DFT results

SnCSb [P-3m1]
functional: r2SCAN+rVV10
volume: 23.6 Å³/atom

HfNb2N3 [I4/mmm]
functional: DFT (LDA)
volume: 10.6 Å³/atom

ordered Ga0.5In0.5N [P-4m2]
functional: DFT-PBE
volume: 14.0 Å³/atom

Ho9Ti6TaO28 [Cm]
functional: DFT-r2SCAN
volume: 12.1 Å³/atom

Ca2Mn3O8 [R-3m]
functional: r2SCAN+rVV10
volume: 11.5 Å³/atom
observed: Ca2Mn3O8 (C2/m): volume 11.53 Å³/atom (diffraction)

PbHgF8 [P4/mbm]
functional: DFT-r2SCAN
volume: 14.8 Å³/atom

hexagonal close-packed silver
functional: GFN1-xTB (tight binding)
volume: 18.9 Å³/atom
observed: volume 17.81 Å³/atom (diffraction)

Bi5As3Te3 [R3m]
functional: r2SCAN+rVV10
volume: 30.3 Å³/atom

rutile ZnF2 [P42/mnm], +3% biaxial strain in the (001) plane
functional: DFT-PBEsol
volume: 12.1 Å³/atom
observed: unstrained ZnF2 (P42/mnm): volume 11.56 Å³/atom (diffraction)

CaGeO3 (calcium metagermanate) [C2/c]
functional: r2SCAN+rVV10
volume: 13.9 Å³/atom
observed: CaGeO3 (Pnma): volume 10.32 Å³/atom (diffraction)

LaFeN2 [I-42d]
functional: r2SCAN+rVV10
volume: 14.1 Å³/atom

Cs2Au2Hg [Cm]
functional: optB86b-vdW
volume: 39.0 Å³/atom

β-tin, +1.6% biaxial strain in the (001) plane
functional: DFT-PBEsol
volume: 27.3 Å³/atom
observed: unstrained Sn (I41/amd): volume 27.06 Å³/atom (298 K, diffraction)

KPtF3 [Pm-3m]
functional: DFT-r2SCAN
volume: 16.4 Å³/atom

BiRhTe [P2_13]
functional: rev-vdW-DF2
volume: 23.6 Å³/atom

Rb2Nb2O5S [P4mm]
functional: r2SCAN+rVV10
volume: 17.7 Å³/atom

KSmB4O8 [P21212]
functional: DFT-r2SCAN
volume: 12.3 Å³/atom

ordered Ta0.5Nb0.5N [P4/mmm]
functional: DFT (LDA)
volume: 10.5 Å³/atom

Cs2HgCoCl6 [Fm-3m]
functional: r2SCAN+rVV10
volume: 26.6 Å³/atom

Zr2SiSb3 [P-4m2]
functional: r2SCAN+rVV10
volume: 22.0 Å³/atom

AuTa [P4/mmm]
functional: DFT-PBEsol
volume: 16.9 Å³/atom

NaLi2S [P-3m1]
functional: DFT-r2SCAN
volume: 21.7 Å³/atom

RbLuSe2 [R-3m]
functional: DFT-PBEsol
volume: 28.5 Å³/atom
observed: volume 29.06 Å³/atom (153 K, diffraction)

SiP2 (silicon diphosphide) [I-42m]
functional: r2SCAN+rVV10
volume: 18.2 Å³/atom
observed: SiP2 (Pa-3): volume 15.28 Å³/atom (diffraction)

AgCu2Ge [Fm-3m]
functional: DFT (LDA)
volume: 13.5 Å³/atom

LuAgSe2 [R-3m]
functional: DFT-r2SCAN
volume: 23.4 Å³/atom

FeF3 [P4/mbm]
functional: r2SCAN+U
volume: 13.9 Å³/atom
observed: FeF3 (R-3c): volume 12.98 Å³/atom (diffraction)

Ac4Sb3Br [Pm-3m]
functional: r2SCAN+rVV10
volume: 37.0 Å³/atom

Na2AgHgCl6 [P2_1/c]
functional: r2SCAN+rVV10
volume: 23.7 Å³/atom

CeAuGa [Imm2]
functional: DFT-r2SCAN
volume: 22.5 Å³/atom

Y2NbSiN5 [Ima2]
functional: DFT-r2SCAN
volume: 12.5 Å³/atom

NdMnWO6 [P2_1]
functional: r2SCAN+U
volume: 12.8 Å³/atom